B2 potassium iodide (KI), temperature: 300 by PET-OMAD, anharmonic (SCPH), at 300 K (on a structure that the potential relaxed and DFT didn't) => volume at 300 K by SCPH in a learned potential 39.80 Å³ per atom, vibrational entropy at 300 K by SCPH in a learned potential 110.0 J/(mol K) [measured: KI (Fm-3m): volume 43.78 Å³/atom (diffraction), standard entropy 106.32 J/(mol K) (298.15 K)]
rock salt barium oxide (BaO) (Fm-3m, no. 225) by PET-OMAD-S (machine-learned potential) => mean linear thermal expansion coefficient at 300 K 18.09 10⁻⁶/K, mean Grüneisen parameter at 300 K 2.095, heat capacity at constant pressure at 300 K 48.76 J/(mol K), entropy at 298.15 K 75.02 J/(mol K) [measured: linear thermal expansion coefficient 12.8 10⁻⁶/K, Grüneisen parameter 1.598 (rock salt, 296 K), heat capacity 47.45 J/(mol K) (298 K), standard entropy 70.43 J/(mol K)]